DFT results

[PET-OMAD-S (machine-learned potential)] InN [F-43m]: αV/3 (300 K) = 4.024 ppm/K, heat-capacity-weighted average of the mode Grüneisen parameters at 300 K = 0.753, Cp at 300 K = 39.36 J/(mol K), entropy S at T = 298.15 K = 46.18 J/(mol K) [measured: InN (hexagonal, P63mc): standard entropy = 43.5 J/(mol K) (298 K); InN (wurtzite, P63mc): linear thermal expansion coefficient = 3.8 10⁻⁶/K (298 K), heat capacity = 41.8 J/(mol K) (300 K)]
[PET-OMAD-S (machine-learned potential)] CoRuAl2 [P4/mmm]: αV/3 (300 K) = 8.821 ppm/K, heat-capacity-weighted average of the mode Grüneisen parameters at 300 K = 1.721, Cp at 300 K = 88.52 J/(mol K), entropy S at T = 298.15 K = 92.12 J/(mol K)
[DFT-PBEsol] Cu: αV/3 (300 K) = 14.06 ppm/K, heat-capacity-weighted average of the mode Grüneisen parameters at 300 K = 2.013, Cp at 300 K = 24.24 J/(mol K), entropy S at T = 298.15 K = 31.40 J/(mol K) [measured: linear thermal expansion coefficient = 16 10⁻⁶/K (cubic, single crystal, 298 K), Grüneisen parameter = 1.96 (fcc), heat capacity = 5.82 cal/(mol K), standard entropy = 33.37 J/(mol K) (298 K)]
[DFT-PBE] tetragonal ordered RbI0.5Br0.5 [P4/mmm]: αV/3 (300 K) = 48.91 ppm/K, heat-capacity-weighted average of the mode Grüneisen parameters at 300 K = 1.788, Cp at 300 K = 53.46 J/(mol K), entropy S at T = 298.15 K = 118.76 J/(mol K)
[DFT-PBEsol] B2 MgRh: αV/3 (300 K) = 11.97 ppm/K, heat-capacity-weighted average of the mode Grüneisen parameters at 300 K = 1.774, Cp at 300 K = 47.16 J/(mol K), entropy S at T = 298.15 K = 59.12 J/(mol K)
[DFT-PBEsol] rocksalt CsBr [Fm-3m]: αV/3 (300 K) = 37.92 ppm/K, heat-capacity-weighted average of the mode Grüneisen parameters at 300 K = 1.615, Cp at 300 K = 52.26 J/(mol K), entropy S at T = 298.15 K = 117.00 J/(mol K) [measured: CsBr (CsCl structure, Pm-3m): Grüneisen parameter = 2 (high-temperature limit); CsBr (CsCl type, Pm-3m): standard entropy = 27.1 cal/(mol K) (298 K); CsBr (Pm-3m): linear thermal expansion coefficient = 47.4 10⁻⁶/K (293 K), heat capacity = 52.9 J/(mol K) (298 K)]
[DFT-PBEsol] rocksalt BaS [Fm-3m]: αV/3 (300 K) = 12.90 ppm/K, heat-capacity-weighted average of the mode Grüneisen parameters at 300 K = 1.442, Cp at 300 K = 48.86 J/(mol K), entropy S at T = 298.15 K = 78.66 J/(mol K) [measured: linear thermal expansion coefficient = 12 10⁻⁶/K (cubic, 298 to 1273 K), heat capacity = 49.4 J/(mol K) (298.15 K), standard entropy = 78.2 J/(mol K) (cubic, 298 K)]
[DFT-PBEsol] cubic ordered Ta0.5Nb0.5 [Pm-3m]: αV/3 (300 K) = 6.897 ppm/K, heat-capacity-weighted average of the mode Grüneisen parameters at 300 K = 1.720, Cp at 300 K = 25.21 J/(mol K), entropy S at T = 298.15 K = 38.34 J/(mol K)
[PET-OMAD-S (machine-learned potential)] B2 ScPd: αV/3 (300 K) = 14.55 ppm/K, heat-capacity-weighted average of the mode Grüneisen parameters at 300 K = 2.164, Cp at 300 K = 49.12 J/(mol K), entropy S at T = 298.15 K = 78.58 J/(mol K)
[DFT-PBEsol] B2 ScAg [Pm-3m]: αV/3 (300 K) = 13.28 ppm/K, heat-capacity-weighted average of the mode Grüneisen parameters at 300 K = 1.746, Cp at 300 K = 50.36 J/(mol K), entropy S at T = 298.15 K = 83.94 J/(mol K)
[DFT-PBEsol] tetragonal ordered Sr0.5Ca0.5 [P4/mmm]: αV/3 (300 K) = 21.17 ppm/K, heat-capacity-weighted average of the mode Grüneisen parameters at 300 K = 1.021, Cp at 300 K = 25.88 J/(mol K), entropy S at T = 298.15 K = 48.43 J/(mol K)
[DFT (LDA)] BeTe [F-43m]: αV/3 (300 K) = 6.968 ppm/K, heat-capacity-weighted average of the mode Grüneisen parameters at 300 K = 0.859, Cp at 300 K = 40.86 J/(mol K), entropy S at T = 298.15 K = 51.78 J/(mol K) [measured: linear thermal expansion coefficient = 7.66 10⁻⁶/K (300 K, handbook value)]
[DFT-PBEsol] hexagonal Na [P63/mmc]: αV/3 (300 K) = 46.89 ppm/K, heat-capacity-weighted average of the mode Grüneisen parameters at 300 K = 1.054, Cp at 300 K = 25.94 J/(mol K), entropy S at T = 298.15 K = 47.37 J/(mol K) [measured: Na (Im-3m): Grüneisen parameter = 1.25 (298 K, from thermal expansion data), standard entropy = 51.21 J/(mol K) (298 K); Na (bcc, Im-3m): linear thermal expansion coefficient = 70.2 10⁻⁶/K (293 K), heat capacity = 28.1 J/(mol K) (298 K)]
[DFT-PBEsol] cubic Be3ZnTe4 [P-43m]: αV/3 (300 K) = 7.711 ppm/K, heat-capacity-weighted average of the mode Grüneisen parameters at 300 K = 0.877, Cp at 300 K = 173.84 J/(mol K), entropy S at T = 298.15 K = 239.92 J/(mol K)
[DFT-PBEsol] cubic Ta3V [Fm-3m]: αV/3 (300 K) = 7.253 ppm/K, heat-capacity-weighted average of the mode Grüneisen parameters at 300 K = 1.757, Cp at 300 K = 101.24 J/(mol K), entropy S at T = 298.15 K = 154.60 J/(mol K)
[DFT-PBEsol] cubic Sr [Fm-3m] (remark: doubtful: differences from other cells or methods may come from unequal k-meshes, smearings or other settings): αV/3 (300 K) = 22.53 ppm/K, heat-capacity-weighted average of the mode Grüneisen parameters at 300 K = 1.063, Cp at 300 K = 25.21 J/(mol K), entropy S at T = 298.15 K = 52.89 J/(mol K) [measured: linear thermal expansion coefficient = 23 10⁻⁶/K, Grüneisen parameter = 1.1 (298 K, approximate), heat capacity = 25.4 J/(mol K), standard entropy = 54.4 J/(mol K) (298 K)]